DFT results

tetragonal TaFe4Ni15 (#123) / r²SCAN / DOS(E_F) 0.56 per eV per atom
monoclinic C6H12O (#7) / r2SCAN+SOC / spin-orbit-induced spin splitting in the valence band 0.00 meV / SOC-induced conduction-band spin splitting 0.00 meV
C20H14Br2O2 (P-1) / r2SCAN+rVV10 / E_hull 231 meV per atom / atomization energy per atom 5.20 eV atom⁻¹ / D_calc 1.84 g/cm³
D03 Fe3Ge / PBEsol / volume per atom 11.2 Å³ per atom [experiment: Fe3Ge (P63/mmc): volume = 12.21 Å³/atom (diffraction)]
rhombohedral YZrTiNi9 (#160), +1% equibiaxial strain in (0001) / PBEsol / volume per atom 13.0 Å³ per atom
MgFe3O5 (Cmcm) / r2SCAN+U / D_calc 5.04 g/cm³ / decomposition energy ΔE_d (compound minus competing phases) 69 meV per atom
Ag4TeF10 (I4/m) / r²SCAN / D_calc 6.05 g/cm³
trigonal Pb2(BO3)Br (#150), Br self-interstitial (Br_{i}) / r2SCAN with HSE06 band edges / no. of unpaired e⁻ (charge 0) 1 / no. of unpaired e⁻ (charge -1) 0.00
tetragonal AgAlGeS4 (#82) / r²SCAN / static dielectric constant ε_0 7.8
monoclinic MoZn3In8Sn4Sb15Se (#8) / r2SCAN+rVV10 / heat of formation -0.07 eV atom⁻¹
hexagonal Zr5Sn3N (#193) / r²SCAN / B_0 127 GPa
monoclinic Mg4ZnCdAs4 (#8) / PBEsol / lowest Γ-point phonon frequency excluding acoustic modes (imaginary reported as negative) 55.56 cm^-1
enargite-type copper thiophosphate, -1.5% equibiaxial strain in (010) / r²SCAN / lowest Γ-point phonon frequency excluding acoustic modes (imaginary reported as negative) 67.61 cm^-1 / orientationally averaged electronic relative permittivity ε_r,∞ 8.684 / direction-averaged n(0) 2.947
β2-Na2UF6 / r2SCAN+U / heat of formation -3.60 eV atom⁻¹
trigonal HgSnSe (#156) / r2SCAN+rVV10 / density of states at the Fermi level with spin-orbit coupling 0.15 per eV per atom
orthorhombic Ti3TaSn2 (#65) / r²SCAN / d_NN(Ti–Sn) 2.80 Å / d_NN(Ti–Ta) 2.88 Å